Formula & Space group & Case & Theory & Cell volume per atom [Å3/atom] & measured \\
\hline
zinc-blende aluminum monophosphide & F-43m & - & RPBE & 21 & - \\
BaZrF6 (barium fluorozirconate) & Cmcm & - & PBE & 28 & BaZrF6 (Cmme): volume = 15.02 Å³/atom (293 K, diffraction) \\
MgGeN2 (magnesium germanium nitride) & R-3m & +1.5% biaxial strain parallel to (0001) & PW91 & 10 & - \\
B3 aluminium arsenide & - & uniaxially strained by +1.5% along [111] & GFN1-xTB (tight binding) & 22 & unstrained AlAs (F-43m): volume = 22.67 Å³/atom (diffraction) \\
BaTeO3 (barium tellurite) & R3m & - & r2SCAN+rVV10 & 17 & BaTeO3 (P21/m): volume = 18.76 Å³/atom (diffraction) \\
CsAuI2Cl & I4/mmm & - & r²SCAN & 39 & - \\
CsTl3Te2 & P3m1 & - & r2SCAN+rVV10 & 39 & - \\
Fe2Co2PdPtNi2 & R3m & 2 + 2 superlattice & PET-OMat-S (machine-learned potential) & 12 & - \\
TiTa2NbN4 & I-4m2 & - & PBEsol & 10 & - \\
HoPaAl4 & P6/mmm & - & r²SCAN & 21 & - \\
EuSeO3 & R3m & - & r²SCAN & 16 & - \\
MgZnO2 & P3m1 & uniaxially strained by +4.5% along [0001] & PBEsol & 12 & - \\
MgAl2O4 spinel & Fd-3m & -1.5% biaxial strain in the (001) plane & rigid-ion Morse (force field) & 9 & unstrained MgAl2O4 (Fd-3m): volume = 9.42 Å³/atom (diffraction) \\
Li2MnWO6 & R-3 & - & r²SCAN & 9 & - \\
KNaTe & Pnma & - & PBE & 35 & volume = 33.78 Å³/atom (diffraction) \\
tetragonal germanium monoarsenide & - & - & r2SCAN+rVV10 & 20 & - \\